r2SCAN gives Y6SnP2S3 (space group C2/m) a reflectivity at 450 nm of 28 %, a reflectivity at 550 nm of 27 %, a reflectivity at 633 nm of 30 % and a reflectivity at 650 nm of 31 %. r²SCAN+U+rVV10 gives V2Br3Cl3 (space group P1) a convex hull distance ΔE_hull of 37 meV per atom and a calculated density of 3.54 g/cm^3. r2SCAN predicts that Y5Pt2Sb (space group I4/mcm) has an absorptive part of the interband relative permittivity at 3 eV of 9.4 and an absorptive part of the interband relative permittivity at 5 eV of 7.8. PBEsol gives Ga7AlP8 (space group R3m) a lowest Γ-point phonon frequency excluding acoustic modes (imaginary reported as negative) of 39.81 cm⁻¹, an average lattice thermal conductivity at 300 K of 56.47 W/(m K), a 300 K lattice thermal conductivity (LTC) transverse to the c axis of 63.42 W/(m K), a κ_L along the c axis at 300 K of 42.59 W/(m K) and an average lattice thermal conductivity of the isotopically pure crystal at 300 K of 59.82 W/(m K). r²SCAN+rVV10 gives BaF2 (111) [Fm-3m] with a Si (111) [Fd-3m] overlayer a separation work of 1.06 J/m^2, a minimum interfacial distance of 1.74 Å and an interface dipole potential step ΔV of 2.55 eV. EAM (force field) predicts that W2CoPt4Cu (space group P4/mmm) has a volume per atom of 14.6 Å³ per atom. HSE06 gives C28H32Cl2MnN8O2 (space group P-1) a calculated direct band gap of 3.91 eV. r2SCAN gives Au2Zn8In (space group C2/m) an unscreened intraband plasma energy of 6.65 eV, a lowest unscreened intraband plasma energy over electric-field directions of 5.40 eV, an energy of the lowest plasmon mode of 10.50 eV, a LSPR quality factor −ε′/ε″ (λ = 633 nm) of 0.89, a solar-weighted absorptance of an optically thick sample of 21 % and a light transmittance τ_v of a 10 nm layer of 13 %. r2SCAN predicts that Pt2SnSi2 (space group P63/mmc) has an electrical resistivity at 300 K of 12.0 μΩ-cm. r2SCAN gives Pb2Al2Si2O9 (space group Pbcn) a convex hull distance ΔE_hull of 0.0 meV per atom, a cohesive energy (E_coh) of 5.87 eV per atom, a calculated density of 6.15 g/cm^3 and a formation energy per atom including spin-orbit coupling of -2.650 eV per atom. r2SCAN predicts that KNiRhS3 (space group P21/m) has a convex hull distance ΔE_hull of 49 meV per atom, a cohesive energy (E_coh) of 4.07 eV per atom and a calculated density of 4.09 g/cm^3. PET-MAD-S 1.6 (machine-learned potential) gives Sr2ZnO2I2 (space group C2/m) a lowest Γ-point phonon frequency excluding acoustic modes (imaginary reported as negative) of 54.63 cm⁻¹, an average lattice thermal conductivity at 300 K of 1.761 W/(m K) and an average lattice thermal conductivity of the isotopically pure crystal at 300 K of 1.766 W/(m K). r²SCAN+D3(BJ) gives Ti4SnGeAs2Te4 (space group I-42m) (at 1.5 gigapascals) a DOS near E_F (about ±0.4 eV) of 0.480 states/eV per atom. r2SCAN predicts that SrCa6Mg6 (space group Immm) has a Sr 4d contribution to N(E_F) in states per eV per Sr atom of 0.94 and a Ca 3d contribution to N(E_F) in states per eV per Ca atom of 0.80. HSE06+D3 gives cinnabar (HgS) (space group P3221) (at 2 GPa) (remark: doubtful: two programs disagree under rev-vdW-DF2) a calculated minimum direct band gap of 2.135 eV and a directionally averaged hole effective mass (harmonic mean) of 0.971 m_e. In experiments on HgS (P3221) at ambient pressure, the band gap is 2.0 eV. r²SCAN with HSE06 band edges predicts that Cl on the S site in platinous sulfide (PtS) (space group P42/m) (growth conditions most conducive to defect formation) has a defect formation energy at mid-gap of 1.29 eV.